- FeTe2O5Br (space group P21/c, #14): DFT-LDA (remark: it relaxed far from the starting structure) local spin moment on Fe 3.41 μB; vs observed: ordered moment = 4.02 μB (single crystal, for Fe, amplitude of incommensurate modulated moment, combined 1.8 K and 5 K data, neutron diffraction)
- chromite (FeCr2O4): rVV10 local spin moment on Fe 3.07 μB, local spin moment on Cr 2.32 μB
- holmium ferrite (HoFeO3) (space group Pnma, #62): revPBE (remark: 4f moments left out) local spin moment on Fe 3.58 μB; vs observed: ordered moment = 4.6 μB (for Fe, 43 K)
- delafossite copper(I) ferrite: r2SCAN+rVV10 local spin moment on Fe 3.85 μB; vs observed: ordered moment = 4.4 μB (for Fe, by neutron diffraction)
- La4FeSb2S10 (space group Pbcm, #57): r2SCANh local spin moment on Fe 3.31 μB
- cementite (Fe3C) (space group Pnma): AM05 local spin moment on Fe 1.70 μB